DFT results

Al1 P1 Se3 [#12] by r²SCAN+D3(BJ) (remark: without LO-TO splitting) -> highest-frequency Γ mode without LO–TO splitting 418 cm^-1
C1 Se2 [#136], at p = 1.5 GPa by r²SCAN+rVV10 (remark: without LO-TO splitting) -> highest-frequency Γ mode without LO–TO splitting 1297 cm^-1
Ga1 In1 S1 Te1 [#6], +2% (001) biaxial strain, out-of-plane dimension fixed by GGA-PBEsol (remark: without LO-TO splitting) -> highest-frequency Γ mode without LO–TO splitting 314 cm^-1
Mo1 N4 Sr3 [#15] by r²SCAN (remark: without LO-TO splitting) -> highest-frequency Γ mode without LO–TO splitting 870 cm^-1
As1 Si1 Ta1 [#129] by PET-OMAD-S (machine-learned potential) (remark: without LO-TO splitting) -> highest-frequency Γ mode without LO–TO splitting 417 cm^-1 [measured: As1 Si1 Ta1 (P4/nmm): highest zone-centre phonon = 420 cm⁻¹ (nanostructure, Raman)]
Lu3RhNi2 [P4/mmm] by r²SCAN (remark: without LO-TO splitting) -> highest-frequency Γ mode without LO–TO splitting 156 cm^-1
Co2 Nb1 Sb2 V1 [#115] by MACE-MPA-0 (machine-learned potential) (remark: without LO-TO splitting) -> highest-frequency Γ mode without LO–TO splitting 223 cm^-1
Ag1 Bi1 F6 Zn1 [#163] by r²SCAN (remark: has imaginary modes; without LO-TO splitting) -> highest-frequency Γ mode without LO–TO splitting 423 cm^-1
Ge2 Hf2 Nb1 Ta1 [#71] by GGA-PBEsol (remark: without LO-TO splitting) -> highest-frequency Γ mode without LO–TO splitting 281 cm^-1
As1 In4 P2 Sb1 [#25] by GGA-PBEsol (remark: without LO-TO splitting) -> highest-frequency Γ mode without LO–TO splitting 303 cm^-1
Mo1 Ni3 [#194] by HSEsol (remark: without LO-TO splitting) -> highest-frequency Γ mode without LO–TO splitting 277 cm^-1
Be1 Te3 Zn2 [#156] by PET-MAD-S 1.6+D3(BJ) (machine-learned potential) (remark: without LO-TO splitting) -> highest-frequency Γ mode without LO–TO splitting 462 cm^-1
willemite-type Zn2GeO4, -1% uniaxial deformation along [0001] by HSE (remark: without LO-TO splitting) -> highest-frequency Γ mode without LO–TO splitting 811 cm^-1 [measured: unstrained Zn2GeO4 (R-3): highest zone-centre phonon = 802 cm⁻¹ (micro-Raman)]
Dy1 Na1 Ni1 O6 W1 [#4] by r²SCAN+U (remark: without LO-TO splitting) -> highest-frequency Γ mode without LO–TO splitting 860 cm^-1
B2 Ba1 C2 [#140] by r²SCAN (remark: without LO-TO splitting) -> highest-frequency Γ mode without LO–TO splitting 1222 cm^-1
B3 Mn2 [#194] by HSE (remark: without LO-TO splitting) -> highest-frequency Γ mode without LO–TO splitting 854 cm^-1
Hg2 Pb4 S3 Se3 [#12] by MACE-MPA-0 (machine-learned potential) (remark: without LO-TO splitting) -> highest-frequency Γ mode without LO–TO splitting 187 cm^-1
Al1 Ga1 In2 P4 [#156] by r²SCAN (remark: without LO-TO splitting) -> highest-frequency Γ mode without LO–TO splitting 435 cm^-1
Hg3 S6 Te2 Zn5 [#156] by PET-OMAD-S (machine-learned potential) (remark: without LO-TO splitting) -> highest-frequency Γ mode without LO–TO splitting 327 cm^-1
cubic SiP2 by r²SCAN (remark: without LO-TO splitting) -> highest-frequency Γ mode without LO–TO splitting 489 cm^-1 [measured: highest zone-centre phonon = 485 cm⁻¹ (Raman scattering)]
Hg3 I3 Sb1 [#6] by PET-OMAD-S (machine-learned potential) (remark: without LO-TO splitting) -> highest-frequency Γ mode without LO–TO splitting 177 cm^-1
Nb2S [P4/nmm], +3% uniaxial strain along [110], other dimensions held by GFN1-xTB (tight binding) (remark: doubtful: it relaxed to a cell whose proportions differ from the given one's by over 8%; without LO-TO splitting) -> highest-frequency Γ mode without LO–TO splitting 240 cm^-1
Ge3 La2 Pt1 [#44] by r²SCAN (remark: without LO-TO splitting) -> highest-frequency Γ mode without LO–TO splitting 238 cm^-1
Ca1 O7 Ti2 Zr1 [#5] by GGA-PBEsol (remark: without LO-TO splitting) -> highest-frequency Γ mode without LO–TO splitting 845 cm^-1
α-BP3N6 by r²SCAN (remark: without LO-TO splitting) -> highest-frequency Γ mode without LO–TO splitting 1333 cm^-1
B2 N1 P1 [#31] by SOGGA11 (remark: without LO-TO splitting) -> highest-frequency Γ mode without LO–TO splitting 1003 cm^-1
SrCuTeO6 [P312] by r²SCAN (remark: without LO-TO splitting) -> highest-frequency Γ mode without LO–TO splitting 705 cm^-1
N1 Nb2 Ti1 [#129] by r²SCAN (remark: without LO-TO splitting) -> highest-frequency Γ mode without LO–TO splitting 616 cm^-1
Al1 As2 Ga5 P4 [#156], +2% uniaxial deformation along [11-20] by PET-OMat-S (machine-learned potential) (remark: without LO-TO splitting) -> highest-frequency Γ mode without LO–TO splitting 427 cm^-1
Ga4 Mg1 Mn1 Se8 [#81] by r²SCAN+rVV10 (remark: without LO-TO splitting) -> highest-frequency Γ mode without LO–TO splitting 307 cm^-1
La1 Sb1 Sr1 Te1 [#160] by r²SCAN+rVV10 (remark: without LO-TO splitting) -> highest-frequency Γ mode without LO–TO splitting 146 cm^-1
Ag2 Cu1 Sb1 Te4 [#121], +2% uniaxial deformation along [100] by LDA (remark: without LO-TO splitting) -> highest-frequency Γ mode without LO–TO splitting 185 cm^-1